First-principles data

compound & symmetry & case & theory & remark & result & expt. \\
\hline
CaNi3Al2 & P6/mmm & - & r2SCAN meta-GGA & - & energy above hull 22 meV/atom; cohesive energy 4.34 eV/atom; states at Fermi level 0.29 per eV per atom; unenhanced Sommerfeld coefficient 4.14 mJ/(mol K²); density 5.02 g/cm³ & - \\
W5MoSi2 & P-4m2 & - & PBEsol+DMFT & - & electronic heat capacity coefficient γ 8.456 mJ/(mol K²) & - \\
CrFeIr2 & I-4m2 & - & PBEsol+DMFT & - & electronic heat capacity coefficient γ 33.028 mJ/(mol K²) & - \\
BaMnCoP2 & I-4m2 & - & PBEsol+DMFT & - & electronic heat capacity coefficient γ 9.435 mJ/(mol K²) & - \\
Tb3ReB7 & Cmcm & - & r2SCAN meta-GGA & 4f levels left out & energy above hull 0.0 meV/atom; states at Fermi level 0.32 per eV per atom; unenhanced Sommerfeld coefficient 8.2 mJ/(mol K²); density 9.30 g/cm³; formation energy with spin-orbit coupling -0.657 eV/atom & - \\
Gd3Ni2Pb & Pnma & - & PET-OMat, harmonic, at constant volume, on a structure that the potential relaxed and DFT didn't & - & harmonic heat capacity at 298 K by a learned potential 146.4 J/(mol K) & - \\
a-(TiO2)0.684(HfO2)0.15(Nb2O5)0.07(SiO2)0.096 & - & - & r2SCAN+rVV10 & a learned potential made the glass & vibrational entropy at 300 K 2.09 k_B per atom; zero-point energy 76.2 meV/atom & - \\
Ni5S & C2/m & - & PBEsol+DMFT & - & electronic heat capacity coefficient γ 27.846 mJ/(mol K²) & - \\
V2WMo & F-43m & - & r2SCAN meta-GGA & - & energy above hull 18 meV/atom; cohesive energy 5.83 eV/atom; states at Fermi level 0.89 per eV per atom; unenhanced Sommerfeld coefficient 8.40 mJ/(mol K²); density 10.95 g/cm³; formation energy with spin-orbit coupling -0.086 eV/atom & - \\
Nb2AlC MAX phase & - & - & PBEsol+DMFT at 600 K with a fixed double counting, paramagnetic & - & paramagnet's gap by DMFT 0.0 eV; mass enhancement by DMFT 1.10; electronic heat capacity coefficient γ by DMFT, per formula unit 4.4 mJ/(mol K²); largest instantaneous local moment along one axis by DMFT 1.70 μB; paramagnet's largest lasting local moment along one axis by DMFT 0.10 μB & band gap = 0 eV (a metal, no gap), Sommerfeld coefficient = 6 mJ/(mol K²) (MAX phase, low-temperature heat capacity) \\
ZrWCrC & P-6m2 & with the lattice vectors of ZrTaCrC & PBEsol+DMFT & - & electronic heat capacity coefficient γ 13.080 mJ/(mol K²) & - \\
bcc vanadium metal (V) & - & +2.25% [111] uniaxial strain, lateral dimensions fixed & PBEsol+DMFT & - & electronic heat capacity coefficient γ 5.849 mJ/(mol K²) & unstrained V (Im-3m): Sommerfeld coefficient = 9.26 mJ/(mol K²) (low-temperature calorimetry) \\
ZrZnGa2 & P4/mmm & - & r2SCAN meta-GGA & - & energy above hull 0.0 meV/atom; cohesive energy 3.74 eV/atom; states at Fermi level 0.22 per eV per atom; unenhanced Sommerfeld coefficient 2.12 mJ/(mol K²); density 7.44 g/cm³ & - \\
Mg4MnB10 & P6/mmm & - & r2SCAN meta-GGA & - & energy above hull 26 meV/atom; cohesive energy 5.01 eV/atom; states at Fermi level 0.25 per eV per atom; unenhanced Sommerfeld coefficient 8.7 mJ/(mol K²); density 3.12 g/cm³ & - \\
nickel monoaluminide (NiAl) & Pmmn & - & r2SCAN meta-GGA & - & lowest optical phonon at the zone centre (negative if imaginary) 74.54 cm⁻¹; mean linear thermal expansion coefficient at 300 K 10.58 10⁻⁶/K; mean Grüneisen parameter at 300 K 1.731; heat capacity at constant pressure at 300 K 45.38 J/(mol K); entropy at 298.15 K 49.96 J/(mol K) & NiAl (Pm-3m): linear thermal expansion coefficient = 14.5 10⁻⁶/K (mean up to 600 C), heat capacity = 45.9 J/(mol K) (300 K); NiAl (cubic, Pm-3m): standard entropy = 54.1 J/(mol K) (298 K) \\
Ba4As2Se & Fd-3m & - & r2SCAN+rVV10 & - & isochoric heat capacity (50 K) 100.1 J/(mol K); isochoric heat capacity (100 K) 147.7 J/(mol K); isochoric heat capacity (200 K) 167.3 J/(mol K); isochoric heat capacity (298 K) 171.5 J/(mol K); isochoric heat capacity (600 K) 173.6 J/(mol K); isochoric heat capacity (1000 K) 174.3 J/(mol K) & - \\